Calculated properties

Formula; Space group; System; Theory; Remark; Highest optical phonon frequency at Γ [cm^-1]; experiment
rhombohedral lanthanum gallate; R-3c, rhombohedral; +2.4% uniaxial strain along [1-100]; PBEsol; without LO-TO splitting; 686; -
Al₂In₃N₂P₃; R3m, rhombohedral; +2.4% uniaxial strain along [1-100]; r2SCAN; without LO-TO splitting; 704; -
Ag₂BaAs₂; I4/mmm, tetragonal; -; r2SCAN; "has imaginary modes; without LO-TO splitting"; 181; -
LaH₂Br; R-3m, rhombohedral; -; PET-MAD-S 1.6+D3(BJ) (machine-learned potential); without LO-TO splitting; 1088; -
BSi₂As; I-42d, tetragonal; +0.75% biaxial strain in the (001) plane; SOGGA; without LO-TO splitting; 744; -
Zn₂YGe; P4/mmm, tetragonal; -; HSE06; without LO-TO splitting; 220; -
NaYSSe; Cmmm, orthorhombic; -; HSE06; without LO-TO splitting; 320; -
yttrium chromate(V); I4₁22, tetragonal; -; r2SCAN+U; without LO-TO splitting; 895; YCrO4 (I41/amd): highest zone-centre phonon 863 cm⁻¹ (by Raman scattering, on a powder)